Computed values

Calculations on the (11-20) face of MgSc₂N in P6₃/mmc (thickness t = 6.4 Å) with PBEsol yield a theoretical band-gap energy of 0.00 eV.

Calculations on Au3InGe in P21/m with HSE06 yield a theoretical band-gap energy of 0.00 eV.

Calculations on Fe₂Pd₉Bi in I4/mmm (under 2.5 GPa pressure) with r²SCAN (remark: not the ground state) yield a theoretical band-gap energy of 0.00 eV.

With r²SCAN, we obtain for AgSnSbTe3 in P3m1 a theoretical band-gap energy of 0.00 eV.

Calculations on W₃Se₂S₄ in P3m1 with HSE06 yield a theoretical band-gap energy of 1.37 eV.

Calculations on ZrHgSe2 in R-3m with revM06 yield a theoretical band-gap energy of 2.09 eV.

With an optimally tuned hybrid with spin-orbit coupling, we obtain for CdTi₄(AsO₄)₆ in R-3 a theoretical band-gap energy of 5.75 eV.

With HSE06, we obtain for YNbO₄ in P2/c a theoretical band-gap energy of 4.97 eV. When YNbO4 (C2/c) is measured, the band gap is 4.1 eV.

With r2SCAN+rVV10, we obtain for C₁₀H₁₀F₂N₂O₄ in P2₁ a theoretical band-gap energy of 3.98 eV.

Calculations on Co4Cu3Ag3Al4 in P-1 with MGGAC yield a theoretical band-gap energy of 0.00 eV.

With HSE06, we obtain for WMo₂STe₃Se₂ in Cm ((001) in-plane biaxial strain of -3%) a theoretical band-gap energy of 1.33 eV.

With r²SCAN, we obtain for La₂Ge₃ in P-1 a theoretical band-gap energy of 0.00 eV.

Calculations on the (010) face of Nb₃AsP₂ in Fdd2 (thickness t = 7.1 Å) with HSE06 (remark: doubtful: the gap is so narrow that the bands may be crossed or inverted) yield a theoretical band-gap energy of 0.03 eV.

With r²SCAN, we obtain for Sc₂Ni₁₂Si₇ in P-3 a theoretical band-gap energy of 0.00 eV.

Calculations on NiPd3InBi in P3m1 (on the lattice of NiCu3InBi) with r²SCAN yield a theoretical band-gap energy of 0.00 eV.

With HSE06, we obtain for Na2Gd2Ti3O10 in I4/mmm a theoretical band-gap energy of 3.67 eV.

With HSE06, we obtain for GaO in Imm2 a theoretical band-gap energy of 2.82 eV.

Calculations on Y₂Mg₁₇ in R-3m with r²SCAN yield a theoretical band-gap energy of 0.00 eV.

With HSE06, we obtain for a configurationally random alloy of VₓGe₁₋ₓO₂ (x = 0.625) in P4₂/mnm a theoretical band-gap energy of 1.90 eV.

With HSE03, we obtain for HfCrAg in P4/nmm (cell parameters taken from HfNbAg) a theoretical band-gap energy of 0.00 eV.

With HISS+SOC, we obtain for Ta₂RuCoSi₂ in R-3m a theoretical band-gap energy of 0.00 eV.

With HSE06, we obtain for TiTaO₄ in Cmm2 a theoretical band-gap energy of 1.77 eV.

Calculations on HfThCl8 in I-4m2 (+0.5% biaxial strain in the (110) plane) with DD-RSH-CAM yield a theoretical band-gap energy of 5.81 eV.

Calculations on HfTe₅ in P-3m1 (treated as non-magnetic) with r2SCAN+rVV10 yield a theoretical band-gap energy of 0.00 eV. Experimentally, HfTe5 (Cmcm) has a band gap of 0.03 eV (single crystal, 185 K, ARPES).

With HSE06, we obtain for C₁₄H₁₈I₂N₂P₂ in P2₁ a theoretical band-gap energy of 2.75 eV.

Calculations on Zn₃SeTe₂ in C222 ((001) in-plane biaxial strain of -1.5%) with HSE06 yield a theoretical band-gap energy of 1.26 eV.

Calculations on CaCu₄In in F-43m (under 6 GPa pressure) with MS1 yield a theoretical band-gap energy of 0.00 eV.

Calculations on Pd₂Au₃Zn₄ in C2/m with r²SCAN yield a theoretical band-gap energy of 0.00 eV.

Calculations on La₂Rh₂AsPO₂ in P4mm with HSE06 yield a theoretical band-gap energy of 0.00 eV.

Calculations on Zn₂CdHgTe₃Se in Cm with r²SCAN yield a theoretical band-gap energy of 0.80 eV.

Calculations on MnCo₂In in Fm-3m with r²SCAN yield a theoretical band-gap energy of 0.00 eV.

Calculations on Li3Mn2HfSe6 in C2/m with HSE06 yield a theoretical band-gap energy of 0.00 eV.